{"formula": "As7Ga8Sb", "sg": "No. 115", "xc": "PBEsol", "remark": "without LO-TO splitting", "top optical phonon [cm-1]": 262}
{"formula": "Au2CuSn", "sg": "R3m", "xc": "r2SCAN", "remark": "without LO-TO splitting", "top optical phonon [cm-1]": 181}
{"formula": "AgCoMg2Zn2", "sg": "No. 12", "xc": "HSE06", "remark": "without LO-TO splitting", "top optical phonon [cm-1]": 294}
{"formula": "ClKMoO5P", "sg": "No. 129", "xc": "r²SCAN+U", "remark": "has imaginary modes; without LO-TO splitting", "top optical phonon [cm-1]": 1147}
{"formula": "F5Rb4Tl", "sg": "No. 79", "xc": "r²SCAN+D4", "remark": "without LO-TO splitting", "top optical phonon [cm-1]": 211}
{"formula": "Ag2S2Sr", "sg": "No. 141", "case": "uniaxial strain ∥ [110]: +1%", "xc": "PBEsol", "remark": "without LO-TO splitting", "top optical phonon [cm-1]": 350}
{"formula": "GeHg2O4", "sg": "No. 70", "xc": "PBEsol", "remark": "without LO-TO splitting", "top optical phonon [cm-1]": 753}
{"formula": "As2SnZn", "sg": "No. 160", "xc": "r2SCAN", "remark": "without LO-TO splitting", "top optical phonon [cm-1]": 243}
{"formula": "Ga4N5Sc", "sg": "No. 87", "xc": "PET-MAD-S 1.6 (machine-learned potential)", "remark": "without LO-TO splitting", "top optical phonon [cm-1]": 663}
{"formula": "Pb4SnTe5", "sg": "No. 166", "xc": "r²SCAN+rVV10", "remark": "without LO-TO splitting", "top optical phonon [cm-1]": 129}
{"formula": "AgCNO", "sg": "No. 11", "xc": "rVV10", "remark": "without LO-TO splitting", "top optical phonon [cm-1]": 2158, "measured": "highest zone-centre phonon 2152 cm⁻¹ (powder, FT-IR absorption)"}
{"formula": "AlNi7", "sg": "No. 139", "case": "-1.5% isotropic strain within the (100) plane", "xc": "EAM (force field)", "remark": "without LO-TO splitting", "top optical phonon [cm-1]": 370}